First-principles data

AlO4VZn in Imma (ferromagnetic) was studied in r²SCAN, where its lattice constant a equals 5.726 angstrom, its b-axis lattice constant equals 5.828 angstrom, its unit-cell edge length c equals 8.440 angstrom, its density ρ equals 4.889 g cm⁻³ and its nearest-neighbor distance averaged over all atoms equals 1.935 angstrom.
Within HSE, CuLaOS in P4/nmm is found to have a lattice constant a of 3.984 angstrom and a unit-cell edge length c of 8.561 angstrom. In the lab, it shows a = 3.999, c = 8.53 Å (X-ray diffraction).
Within vdW-DF2, O4SiZn2 in R-3 is found to have a lattice constant a of 14.284 angstrom and a unit-cell edge length c of 9.543 angstrom. In the lab, it shows a = 13.948, c = 9.315 Å (diffraction).
Within r2SCAN0, Ag2RbS4Sb in P3_221 is found to have a lattice constant a of 6.670 angstrom and a unit-cell edge length c of 16.748 angstrom. When it is measured, a = 6.63, c = 16.7 Å (crystal structure determination).
Within GGA-PBEsol, cubic CsPbCl3 in Pm-3m is found to have a lattice constant a of 5.618 angstrom. Experimentally, CsPbCl3 (Pm-3m) has a = 5.605 Å (cubic).
Within revTPSS, rhombohedral Bi2Te3 in R-3m is found to have a lattice constant a of 4.383 angstrom and a unit-cell edge length c of 31.498 angstrom. In experiments on it, a = 4.38, c = 30.36 Å (trigonal, layered).
PbS3 in P2_1/m (at 6 GPa) was studied in r2SCAN+rVV10, where its lattice constant a equals 5.275 angstrom, its b-axis lattice constant equals 4.103 angstrom, its unit-cell edge length c equals 8.212 angstrom, its density ρ equals 5.915 g cm⁻³, its nearest-neighbor distance averaged over all atoms equals 2.286 angstrom and its minimum first-shell distance around S equals 1.893 angstrom.
Within GGA-PBEsol, a substitutional Ga impurity at the Al site in AlMn in P4/mmm (Ga doping level: 5%) is found to have a lattice constant a of 2.725 angstrom, a unit-cell edge length c of 3.430 angstrom, a mean dopant-site bond length (CN = 12) of 2.627 angstrom and a ΔV_atom/V_atom of -0.071 %.
A substitutional Al impurity at the B site (site 4 of 5) in B5In2N7 in Cm (1 of 15 replaced) was studied in r²SCAN, where its lattice constant a equals 14.19 angstrom, its b-axis lattice constant equals 2.730 angstrom, its unit-cell edge length c equals 6.716 angstrom, its mean dopant-site bond length (CN = 4) equals 1.846 angstrom and its ΔV_atom/V_atom equals 3.039 %.
kesterite-type Cu2GeS4Zn was studied in rVV10, where its lattice constant a equals 5.388 angstrom and its unit-cell edge length c equals 10.697 angstrom. As measured, it has a = 5.342, c = 10.51 Å (X-ray diffraction).
Within r²SCAN, GePtZr in Pnma ((001)-plane biaxial strain: +1%) is found to have a lattice constant a of 6.761 angstrom, a b-axis lattice constant of 4.028 angstrom, a unit-cell edge length c of 7.642 angstrom, a density ρ of 11.46 g cm⁻³, a nearest-neighbor distance averaged over all atoms of 2.618 angstrom and a minimum first-shell distance around Ge of 2.530 angstrom. Experiment gives GePtZr (Pnma) a = 6.658, b = 3.975, c = 7.665 Å (powder XRD, on the paper's own axes).
Bi8Pd3Pt in R-3 was studied in r²SCAN, where its lattice constant a equals 9.547 angstrom, its unit-cell edge length c equals 11.82 angstrom, its density ρ equals 11.68 g cm⁻³, its nearest-neighbor distance averaged over all atoms equals 2.792 angstrom and its shortest nearest-neighbor distance equals 2.790 angstrom.